Simulation summary

With PET-OMAD-S (machine-learned potential), we obtain for wolframite-type ScTaO₄ (space group P2/c, #13) a shear modulus (VRH average) of 71.10 GPa, a Hill-averaged Young's modulus of 187.9 GPa, a highest Gamma-point phonon wavenumber of the calculated cell of 808.1 cm-1, an isotropic Poisson ratio (VRH) of 0.322, a longitudinal wave velocity of the polycrystalline aggregate of 6.240 km s⁻¹ and a transverse wave speed cT in a polycrystalline solid of 3.199 km s⁻¹.
With optB88-vdW, we obtain for monoclinic Ni₃Sn₄ (110) (space group C2/m, #12) (3.9 Å film) a mean density of states in a window of roughly ±0.2 eV centred on EF of 0.787 states/eV per atom.
Calculations on stishovite (SiO₂) (-1% uniaxial strain along [110]) with GW (G₀W₀@PBE) yield a theoretical direct band gap of 8.335 eV. Measurements on unstrained SiO2 (P42/mnm) find an optical gap of 8.75 eV (single crystal, 290 K, optical absorption threshold).
With r2SCAN, we obtain for RaBa3O4 (space group I-43m) a formation enthalpy of -2.7 eV per atom.
Calculations on rhombohedral Pb₂ScNbO₆ (space group R3, #146) with HSE06 yield a theoretical min. direct gap of 4.00 eV. Experiment gives Pb2ScNbO6 (alloy, Pm-3m) a band gap of 3.2 eV (optical absorption edge).
Calculations on hexagonal RhIrB₂ (space group P6̄m2, #187) with r2SCAN yield a magnetic moment per atom of 0.0 μB/atom.
With r2SCAN, we obtain for v_Mg[0] (site 2 of 2) in monoclinic Mg₄CdZnO₆ (space group P2/m, #10) (24-atom cell) a theoretical largest energy gap near the Fermi level of 2.696 eV and a theoretical energy gap between occupied and unoccupied states of 0.000 eV.
With r²SCAN with spin-orbit coupling, we obtain for rhombohedral Bi₂Se₃ a signed inversion gap at the r2SCAN level (positive if normal, negative if inverted) of 0.05 eV.